In experiments on TiO2 (I41/amd), the thermal conductivity is 13.9 W/(m K) (film, 345 nm, in the basal plane, 295 K, beam-offset time-domain thermoreflectance) and the thermal conductivity is 4.3 W/(m K) (film, 345 nm, along c, 295 K, time-domain thermoreflectance). In experiments on TiO2 (anatase, I41/amd), the thermal conductivity is 5.7 W/(m K) (300 nm polycrystalline sputtered film, through-thickness, electrical conductivity below 3 S/m, pulsed light heating thermoreflectance).
Task: estimate the DFT (PBEsol) result for anatase (titanium dioxide).
Answer: lowest optical phonon at the zone centre (negative if imaginary) 139.7 cm⁻¹, mean lattice thermal conductivity at 300 K 9.430 W/(m K), lattice thermal conductivity across the c axis at 300 K 11.30 W/(m K), lattice thermal conductivity along the c axis at 300 K 5.694 W/(m K) and mean lattice thermal conductivity at 300 K with a single isotope of each element 9.458 W/(m K)